DFT results

crystal	space group	case	measured	theory	remark	result
anticotunnite Li2O	-	-1% axial strain in the [010] direction	unstrained Li2O (antifluorite, Fm-3m): highest zone-centre phonon = 520 cm⁻¹ (powder, Raman spectroscopy)	r2SCAN+D4	without LO-TO splitting	top optical phonon 696 cm⁻¹
lanthanum platinum chromium oxide LaPtCrO6	P-31c	-	-	DFT (r2SCAN)	-	shear modulus 46.8 GPa; Young's modulus 127 GPa; Poisson ratio 0.36; density 6.86 g/cm³; hydrostatic bulk modulus 144 GPa; universal anisotropy index 1.2
strontium gold arsenide Sr2AuAs	Fm-3m	-	-	HSE06+SOC	-	undoped Seebeck coefficient (600 K) -97 μV/K; undoped Seebeck coefficient (900 K) -62 μV/K
Zr4Mo3 intermetallic	P6/mmm	-	-	DFT (r2SCAN)	-	interband ε2 (3 eV) 21; interband ε2 (5 eV) 8.3
cesium neptunium fluoride Cs2NpF6	P-3m1	-	-	r2SCAN+U	-	sizes of spin moments (with spin-orbit coupling, Np) 2.45 μB; net spin moment (with spin-orbit coupling) 2.87 μB per formula unit
TiCrP	P-62m	-	-	optB88-vdW	-	density of states within about 0.2 eV of the Fermi level 0.558 states/eV per atom
cubic Y2O3	Ia-3	P on Y's site, site 24d at 0.28 0 0.25	-	r2SCAN with HSE06 band edges	further charges may be stable	transition level above valence band (+2/0) 3.71 eV; transition level below conduction band (+2/0) 1.94 eV
zirconium gold aluminum silicide Zr3AuAl3Si2	P-62m	-	-	DFT (r2SCAN)	-	calculated band gap 0.00 eV
Tm3Ni6Ga2 intermetallic	Im-3m	-	-	DFT (r2SCAN)	-	superconducting gap without 4f moments 0.022 meV; London penetration depth without 4f moments 100 nm; coherence length without 4f moments 1600 nm; Sommerfeld coefficient with phonon enhancement 19 mJ/(K² mol of formula units); states of both spins at Fermi level 0.55 per eV per atom; plasma energy 2.2 eV
Cs2AgCuCl4	Fddd	-	-	r2SCAN+rVV10	-	field gradient Vzz (Cs) -8.92 ×10²¹ V/m²; field gradient's asymmetry (Cs) 0.34; quadrupole coupling size (Cs) 0.740 MHz; highest NQR line (Cs) 0.157 MHz; field gradient Vzz (Ag) 2.83 ×10²¹ V/m²; field gradient's asymmetry (Ag) 0.79
Ca2ZrTiSi2O10	P-1	-	-	DFT (r2SCAN)	-	rms displacement at 298 K (O, a) 0.080 Å; rms displacement at 298 K (O, b) 0.078 Å; rms displacement at 298 K (O, c) 0.087 Å
CrP4	C2/c	-	-	hybrid DFT (HSE06)	-	Debye temperature 616 K
Bi2OS2	P4/nmm	V_Bi, 2c site at fractional coordinates (0.25, 0.25, 0.63), growth optimized for forming this defect	-	r2SCAN+rVV10 with HSE06 band edges	further charges may be stable	formation energy with Fermi level in mid gap 1.51 eV
magnesium niobium vanadium oxide Mg10NbV5O16	Cm	-	-	r2SCAN+U	-	volume 9.7 Å³ per atom
LaPd2Zn9	I41/amd	-	-	DFT (r2SCAN)	-	quadrupole coupling size (Pd) 57.4 MHz; highest NQR line (Pd) 15.9 MHz
amorphous HfSiTaOx (Hf:Si:Ta = 56:32:12)	-	-	-	r2SCAN+rVV10	a learned potential made the glass	density 6.669 g/cm³; Young's modulus 99.881 GPa; mean coordination of the cations 5.323; mean bond length 1.966 Å; formation energy -3.341 eV/atom